CaPd4Si3 (P4/mmm); r²SCAN; permittivity at 633 nm (ε1): -9.9; permittivity at 633 nm (ε2): 12
Y₆RhZn (I4/mmm); r²SCAN; plasma frequency: 1.99 eV; rms Fermi velocity: 2.39 ×10⁵ m/s; resistivity times mean free path: 31.6 ×10⁻¹⁶ Ω m²; lowest plasma frequency: 1.95 eV; highest plasma frequency: 2.07 eV; resistivity times mean free path along best axis: 29.8 ×10⁻¹⁶ Ω m²
CaCoS₂O₈ (C2/m), spins parallel; HSEsol; calculated band gap: 4.70 eV
manganese antimony telluride (C2/m); r²SCAN+rVV10; bulk modulus: 28 GPa
BaVTeO₆ (P3̄1c), at 300 K; r²SCAN; frequency below which heat is carried in 100 nm grains (50%): 62 cm-1; frequency below which heat is carried in 100 nm grains (90%): 202 cm-1
Ca₂Pt₄AgSb₃ (P4̄m2); r²SCAN; interband ε2 (0.5 eV): 43; interband ε2 (0.75 eV): 25; interband ε2 (1 eV): 21; interband ε2 (1.25 eV): 17; interband ε2 (1.5 eV): 19; interband ε2 (2 eV): 10
V₆AlSn (R3̄); PET-MAD-S 1.6 (machine-learned potential); volume: 14.4 Å³ per atom
CaOF (C2/m), +3.6% biaxial strain in the (001) plane; HSE06+BSE; binding energy of the lowest direct exciton: 3.436 eV; energy of the lowest bright exciton: 5.209 eV; refractive index at 589 nm with excitons: 1.682
Pt₂Ge₃ (R3̄c); r²SCAN; field gradient Vzz (Ge): 18.4 ×10²¹ V/m²; field gradient's asymmetry (Ge): 0.33; quadrupole coupling size (Ge): 87.4 MHz; highest NQR line (Ge): 14.4 MHz
Mn₂PtTe₆ (P3̄1m); r²SCAN+rVV10; nearest neighbours (Pt–Te): 2.70 Å; nearest neighbours (Mn–Te): 2.73 Å
Li₂PbThS₄ (P2/m); HSE; calculated least direct gap: 2.45 eV; calculated band gap with spin-orbit coupling: 2.14 eV; calculated least direct gap with spin-orbit coupling: 2.43 eV
Pt₂AlGe (Pmc2₁); HSE; calculated band gap: 0.00 eV
amorphous Hf₀.₇Nb₀.₃O₂.₁₅; r²SCAN+rVV10 (remark: a learned potential made the glass; this method failed its lab check; its conductivities tend to be low); Allen-Feldman thermal conductivity (600 K): 0.954 W/(m K)
BaAlGeF (P4/nmm); r²SCAN; states at the Fermi level: 0.12 per eV per atom
NaScGeBr₃Cl₃ (P1); GGA-PBEsol; static permittivity: 12.6
Sr₂Pd₃CuSn₄ (P4̄m2), 119Sn Mössbauer spectrum; r²SCAN; mean isomer shift against CaSnO3 or SnO2: 1.86 mm/s
stannite Cu₂ZnSiTe₄; r²SCAN+rVV10; mean electron mass: 0.23 electron masses
Y2Pd21Si6 (Fm-3m); r²SCAN; reflectance (450 nm): 48 %; reflectance (550 nm): 54 %; reflectance (633 nm): 59 %; reflectance (650 nm): 60 %
ordered GeSe₀.₂₅S₀.₇₅ (P1̄), conduction electrons; r²SCAN with spin–orbit coupling; highest power factor over relaxation time (300 K): 27 ×10¹⁰ W/(m K² s); highest power factor over relaxation time (600 K): 60 ×10¹⁰ W/(m K² s); highest power factor over relaxation time (900 K): 85 ×10¹⁰ W/(m K² s)
trimolybdenum phosphide (I4̄2m); r²SCAN; permittivity at 633 nm (ε1): -1.6; permittivity at 633 nm (ε2): 33
La₂CoGaSb (P4/mmm); r²SCAN+rVV10; states at the Fermi level: 0.42 per eV per atom
hafnium dibromide (P6₃/mmc), temperature: 600, bands: hse06, carriers: holes, doping: 19; AMSET without the carriers' screening of phonons (r²SCAN's bands fitted to HSE06's, with spin-orbit coupling); mobility of holes at 600 K by AMSET: 185 cm²/(V s); mobility of holes at 600 K by AMSET along the second-best axis: 261 cm²/(V s); share of polar phonons in the pure crystal's scattering of holes at 600 K: 92 %; rate at which polar phonons scatter holes in the pure crystal at 600 K: 16.1 per ps; mobility with 10¹⁹ holes per cm³ at 600 K by AMSET: 83 cm²/(V s); conductivity with 10¹⁹ holes per cm³ at 600 K by AMSET: 133 S/cm
RuGa on 6H-SiC(000-1); r²SCAN with HSE06 band edges (remark: this method failed its lab check); electron barrier: 1.66 eV; hole barrier: 1.25 eV
cubic LiZnP(110) contacted by hexagonal Ta₃AlC₂(0001); r²SCAN+rVV10 with HSE06 band edges (remark: this method failed a lab check: a barrier's change between two metals on one substrate); electron barrier: 0.537 eV; hole barrier: 1.32 eV
ErZn₁₂ (I4/mmm); r²SCAN; unscreened plasma energy of free electrons: 5.94 eV; least unscreened plasma energy over polarisations: 5.18 eV; lowest plasmon: 12.39 eV; sunlight absorbed by an opaque piece: 31 %; daylight through a 10 nm film: 10 %; width of hyperbolic range: 0.00 eV
BaCuAsS4 (I-4); r²SCAN+rVV10; shear modulus: 12.9 GPa; Young's modulus: 34.3 GPa; Poisson ratio: 0.33; density: 3.64 g/cm³; hydrostatic bulk modulus: 32.1 GPa; universal anisotropy index: 0.93
L21 ScCu₂Ga; r²SCAN; volume: 14.4 Å³ per atom [measured: volume 14.59 Å³/atom (diffraction)]
Cd4Te3Se (R3m), (10-116) surface, ending in Cd4Te3Se over Cd4Te3Se, from the bulk band edges; HSE; surface ionization energy: 5.71 eV
NbCuGeSi (P4/nmm); r²SCAN; quadrupole coupling size (Cu): 13.1 MHz; highest NQR line (Cu): 6.57 MHz; field gradient Vzz (Ge): 10.8 ×10²¹ V/m²; field gradient's asymmetry (Ge): 0.00; quadrupole coupling size (Ge): 51.4 MHz; highest NQR line (Ge): 8.56 MHz
orthorhombic Ta₃N₅(001)/orthorhombic BaAu₂P₄(111) stack; r²SCAN+rVV10; shortest distance across: 1.69 Å; interface dipole: -0.240 eV
CuAlS2 (P-4m2), (001) surface, ending in half a plane of Cu over S, from the bulk band edges; HSE; surface ionization energy: 5.42 eV
CaAuZnGe2 (I-4m2); r²SCAN; calculated band gap with spin-orbit coupling: 0.00 eV